Simulation summary

DFT-r2SCAN predicts that Heusler Pd2TiAl (Fm-3m) has a rigidity modulus of 32.2 GPa, a Young's modulus of 90.9 GPa, a Poisson ratio of 0.41, a ρ of 7.98 g/cm3, a bulk modulus under hydrostatic loading of 172 GPa and a universal anisotropy index (5G_V/GR + KV/KR − 6) of 3.4.
r2SCAN+rVV10 gives BiAsS3 (Pnma, No. 62) an electric field gradient (EFG) Vzz at bismuth nuclei of -2.84 ×10²¹ V/m², an EFG asymmetry parameter η at the Bi site of 0.60, a magnitude of CQ(Bi) of 28.9 MHz, a highest zero-field quadrupole resonance frequency of the Bi nuclei of 4.68 MHz, an electric field gradient (EFG) Vzz at arsenic nuclei of -15.8 ×10²¹ V/m² and an EFG asymmetry parameter η at the As site of 0.03.
rev-vdW-DF2 gives TiMoAl (P63/mmc, No. 194) (with the lattice vectors of TiNbAl) a calculated electronic band gap of 0.00 eV.
r2SCAN with spin–orbit coupling gives V6MoFe5 (Immm) a spin magnetization of 0.26 T.
DFT-r2SCAN gives Ca7GeN6 (Pbcn, No. 60) an average volume of calcium atoms by Bader partitioning of 13.2 Å³, an average volume of germanium atoms by Bader partitioning of 9.4 Å³ and an average volume of nitrogen atoms by Bader partitioning of 19.4 Å³.
r2SCAN+rVV10 predicts that C12H24N10O8Zn (P-1, No. 2) has a C11 of 42.6 GPa, a C12 of 20.5 GPa, a C13 of 18.7 GPa, a C22 of 30.3 GPa, a C23 of 16.2 GPa and a C33 of 61.0 GPa.
DFT-r2SCAN gives TiWSi (Pnma, No. 62) a 400–700 nm absorption cross section per volume of a sphere in water in the small-particle limit of 12 μm²/μm³ and a 700–1350 nm absorption cross section per volume of a sphere in water in the small-particle limit of 4.8 μm²/μm³.
r2SCAN+rVV10 predicts that MnAl2Te4 (I-4, No. 82) has a K/G of 1.88, a longitudinal acoustic velocity of 3.48 km s⁻¹, a transverse elastic wave velocity vt of 1.94 km s⁻¹, a Debye-averaged speed of sound of 2.17 km s⁻¹, a characteristic Debye temperature Θ of 204 K and a κ_min of 0.41 W/(m·K).
DFT-r2SCAN gives SrPd4O8 (R-3m, No. 166) (evaluated at temperature T = 300 K) a median group velocity of heat-carrying phonons along the direction of highest thermal conductivity of 2.2 km s⁻¹ and a median phonon scattering time for heat-carrying modes in the direction of best heat conduction of 7.9 ps.
DFT-r2SCAN predicts that CaRhPt2B (P4/mmm, No. 123) has an imaginary part of the interband dielectric function at 3 eV of 10 and an imaginary part of the interband dielectric function at 5 eV of 5.3.
DFT-r2SCAN gives Na3PdRh3O8 (R-3m, No. 166) an enthalpy of formation of -1.21 eV per atom.
rVV10 gives C4H9NO4Te (Pc, No. 7) an enthalpy of formation of -0.59 eV per atom.
GAM gives BaS2 (Immm, No. 71) (+3.6% biaxial strain parallel to (010)) a volume per atom of 33.0 Å^3/atom. When unstrained BaS2 (C2/c) is measured, the volume is 29.04 Å³/atom (diffraction).
r2SCAN+U and HSE06 gives SrCoAsO6 (P312, No. 149) (remark: signs depend on the cell's orientation) a d14 of -0.3 pC/N and a d22 of -0.6 pC/N.
r2SCAN+U predicts that SrMg30CoO32 (P4/mmm, No. 123) has a magnitude of CQ(Co) of 106 MHz and a highest zero-field quadrupole resonance frequency of the Co nuclei of 21.6 MHz.
r2SCAN+rVV10 predicts that CsGdS2 (R-3m, No. 166) has an average second-order on-site IFC of Cs atoms of 36 N/m, an average second-order on-site IFC of Gd atoms of 130 N/m and an average second-order on-site IFC of S atoms of 88 N/m.
DFT-r2SCAN gives La2Ir5Ga4 (Fmmm, No. 69) a C11 of 281 GPa, a C12 of 82.9 GPa, a C13 of 131 GPa, a C22 of 203 GPa, a C23 of 113 GPa and a C33 of 244 GPa.
DFT-r2SCAN gives Sn6SiO8 (F-43m, No. 216) a Tr(ε∞)/3 of 5.02.
r2SCAN+rVV10 with independent particles and r2SCAN+rVV10's gap, at long wavelengths predicts that Ga2Te5 (C2/m, No. 12) (gap: own, wavelength: 589, thickness: 500) has a static refractive index in the independent-particle approximation of 3.763 and a zero-frequency birefringence at the independent-particle level of 1.012.
DFT-r2SCAN predicts that Ga_Si at the graded SiO2/Si(001) interface (sheet concentration of 1.69×10¹⁴ atoms/cm²) (remark: energies inside the insulator are largely the cost of charging the slab; an idealized interface; this method failed its lab check) has an E(Si site, interior of Si) − E(main interface site) of 0.09 eV, a substitutional dopant energy in the sixth silicon atomic layer from the interface, referenced to the primary interface site of 0.10 eV, a solute energy relative to the main interface site (Si site, third atomic layer on the Si side) of 0.00 eV, a ΔE vs. main interface site (Si site, atomic layer 1 of Si) of 0.51 eV, an E(Si site, 2nd atomic layer of Si) − E(main interface site) of 0.11 eV and an energy of an interstitial in SiO2 away from the interface, relative to the main interface site of 2.01 eV.
DFT-PBEsol predicts that ordered BeHg0.5Zn0.5S2 (P3m1, No. 156) has a compression modulus of 78 GPa.
DFT-HSE06 gives a neutral missing scandium atom (site 2 of 6) in YSc6GaN8 (Pmm2, No. 25) (32-site supercell) a calculated widest gap in the density of states around EF of 1.147 eV and a calculated HOMO-LUMO energy gap ΔEHL of 0.000 eV.
DFT-r2SCAN gives TiPdSn (P63/mmc, No. 194) a Ti-3d N(EF) per eV per Ti atom of 1.19, a Pd-4d N(EF) per eV per Pd atom of 0.20, a Sn-5s N(EF) per eV per Sn atom of 0.008 and a Sn-5p N(EF) per eV per Sn atom of 0.20.
DFT-r2SCAN gives Ni5Zn (Cmmm, No. 65) an imaginary part of the interband dielectric function at 3 eV of 10 and an imaginary part of the interband dielectric function at 5 eV of 7.0.